| formula | space group | case | functional | remark | volume [Å³ per atom] | measured |
|---|---|---|---|---|---|---|
| orthorhombic Sc4B3Bi | No. 67 | - | r2SCAN | - | 17 | - |
| HfTi2InC | P4/mmm | - | SOGGA | - | 16 | - |
| monoclinic Zr4Nb2C3Sb3 | No. 15 | - | r2SCAN | - | 17 | - |
| orthorhombic HfNb2WP4 | No. 25 | - | r2SCAN | - | 16 | - |
| tetragonal TaCoNiGa | No. 131 | - | PBEsol | - | 13 | - |
| orthorhombic HfTi2C3 | No. 71 | - | r2SCAN | - | 11 | - |
| Y4NiPt3 | Pm | - | r2SCAN | - | 22 | - |
| tetragonal Y5SnGe2 | No. 140 | - | r2SCAN | - | 26 | - |
| RbCuPuTeSe2 | P21/m | - | r2SCAN+rVV10 | - | 30 | - |
| InGaNBi | Pmn21 | - | optPBE-vdW | - | 23 | - |
| monoclinic CsHF3 | No. 14 | - | r2SCAN | - | 19 | - |
| tetragonal MoCrPt6 | No. 123 | - | r2SCAN | - | 15 | - |
| monoclinic Na3Bi2SbS6 | No. 12 | - | r2SCAN | - | 24 | - |
| hexagonal MnAl6Sn2 | No. 189 | - | MACE-MPA-0 (machine-learned potential) | - | 18 | - |
| monoclinic Li4CdN2 | No. 12 | under biaxial strain of -1.2% in the (0001) plane | r2SCAN | - | 11 | - |
| MgInPTe | Pmn21 | - | r2SCAN+rVV10 | - | 29 | - |
| ScAl2B4 | R-3m | - | r2SCAN | - | 10 | - |
| tetragonal ordered ZrSi0.5Ge0.5O4 | No. 119 | - | HSE06 | - | 11 | - |
| tetragonal Hg2SiSe4 | No. 82 | - | r2SCAN+rVV10 | - | 26 | - |
| BaGeN2 | I-42d | - | r2SCAN | - | 16 | - |
| orthorhombic Cu3Te4Cl4 | No. 64 | - | optB86b-vdW | - | 27 | - |
| orthorhombic ordered YSc0.5In0.5N2 | No. 65 | - | PET-MAD-S 1.6 (machine-learned potential) | - | 13 | - |
| monoclinic CsZnSnCl5 | No. 15 | - | r2SCAN+rVV10 | - | 32 | - |
| CaAg | Pm-3m | - | r2SCAN | - | 25 | CaAg (Cmcm): volume = 27.22 Å³/atom (diffraction) |
| tetragonal Mn2RhIr9 | No. 123 | - | r2SCAN | - | 14 | - |
| monoclinic arsenic telluride (As2Te3) | No. 12 | - | r2SCAN+D3(BJ) | - | 28 | - |
| orthorhombic CuInTeS | No. 24 | - | r2SCAN+rVV10 | - | 25 | - |
| RhPt3 | Pmmm | - | PBEsol | - | 15 | - |
| TiTa3Mo4 | P4/mmm | - | r2SCAN | - | 16 | - |
| CrPt5Ge6 | P21/m | - | r2SCAN | - | 16 | - |
| cubic ordered Hf0.25Zr0.75CoPtIn | No. 215 | parallel spin configuration | r2SCAN | doubtful | 17 | - |
| BaYON | Pca21 | - | r2SCAN | - | 21 | - |